Laboratory data

Q: What unit cell volume has been measured for Cs2IrBr6 (K2PtCl6 type, Fm-3m, Z = 4)?
A: 1168 Å³, or 32.43 Å³ per atom.

Q: What unit cell volume has been measured for YFe2 (Fd-3m, Z = 8)?
A: 398.7 Å³, or 16.61 Å³ per atom.

Task: give the experimental result for AgInSe2 (I-42d, 16 atoms per cell, experiment).
Answer: unit cell volume 433.6 Å³, or 27.10 Å³ per atom

Q: What unit cell volume has been measured for Pb2Au (I4/mcm, 12 atoms per cell, diffraction)?
A: 303.3 Å³, or 25.28 Å³ per atom.

Q: What unit cell volume has been measured for La2C3 (I-43d, Z = 8, powder, prepared from LaC1.52 feed, XRD Rietveld refinement)?
A: 682.2 Å³, or 17.05 Å³ per atom.

Q: What unit cell volume has been measured for CsUCuS3 (Cmcm, 24 atoms per cell, 153 K, diffraction)?
A: 626.6 Å³, or 26.11 Å³ per atom.

Q: What unit cell volume has been measured for C2HO2N2Cl (P212121, Z = 8, 100 K, diffraction)?
A: 821.2 Å³, or 12.83 Å³ per atom.

Q: What unit cell volume has been measured for Cu2HgSnS4 (velikite, stannite type, I-42m, Z = 2)?
A: 336.6 Å³, or 21.04 Å³ per atom.